{"compound": "PtVS4", "space_group": "P1", "method": "r2SCAN+rVV10", "energy above the ground-state hull [meV/atom]": 73, "cohesive energy E_c [eV per atom]": 4.57, "crystal density [g cm⁻³]": 5.41, "DFT+SOC formation energy [eV per atom]": -0.682}
{"compound": "C4H8N3O3P", "space_group": "P21", "method": "r2SCAN+rVV10", "V/N [Å3/atom]": 9.2, "lab value": "volume = 9.84 Å³/atom (273 K, diffraction)"}
{"compound": "Ba3SrTa2O9", "space_group": "P63/mmc", "method": "DFT (r2SCAN)", "electron density-of-states effective mass [m_e]": 2.7, "effective density of states in the conduction band at 300 K [per cm³]": 1.1e+20, "spacing of the two lowest CBs [eV]": 0.00, "hole effective mass m_h* [m_e]": 3.3, "hole density-of-states effective mass [m_e]": 3.7, "VB effective density of states at 300 K [per cm³]": 1.8e+20}
{"compound": "Ca2LaTaO6", "space_group": "R-3", "system": "at 10 GPa", "method": "DFT (r2SCAN)", "static dielectric constant": 32.5, "lab value": "Ca(La0.5Ta0.5)O3 (alloy, perovskite, P21/c) at ambient pressure: static permittivity = 23 (ceramic, microwave frequency)"}
{"compound": "V4WMo4", "space_group": "I4/mmm", "method": "DFT (r2SCAN)", "bulk modulus [GPa]": 246}
{"compound": "V2.5Ti2.5Te4", "space_group": "I4/m", "system": "random-alloy phase", "method": "DFT (r2SCAN)", "E_form [eV per atom]": -0.63}
{"compound": "ZnGa3", "space_group": "Pm-3m", "method": "DFT (r2SCAN)", "optical dielectric constant (real part, 633 nm)": -62, "imaginary part of the relative permittivity at 633 nm": 17}
{"compound": "Sr2Y2Cu2O7", "space_group": "Ima2", "method": "DFT (r2SCAN)", "energy above the ground-state hull [meV/atom]": 75, "cohesive energy E_c [eV per atom]": 5.65, "crystal density [g cm⁻³]": 5.60}
{"compound": "Nb2Pb", "space_group": "I4/mmm", "method": "r2SCAN-L", "V/N [Å3/atom]": 20.0}
{"compound": "Na2SrSbF", "space_group": "P4/mmm", "method": "DFT (LDA)", "bulk modulus [GPa]": 42}
{"compound": "Ba3GaO4F", "space_group": "I4/mcm", "method": "hybrid DFT (HSE06)", "theoretical band gap [eV]": 5.67}
{"compound": "CsRbHg2F8", "space_group": "I-4", "method": "DFT (r2SCAN)", "V_zz at the Cs nucleus [×10²¹ V/m²]": -4.73, "electric field gradient asymmetry η at the cesium nucleus": 0.00, "magnitude of the Cs quadrupole coupling constant [MHz]": 0.392, "maximum cesium nuclear quadrupole resonance (NQR) frequency [MHz]": 0.084, "V_zz at the Rb nucleus [×10²¹ V/m²]": -2.40, "electric field gradient asymmetry η at the rubidium nucleus": 0.00}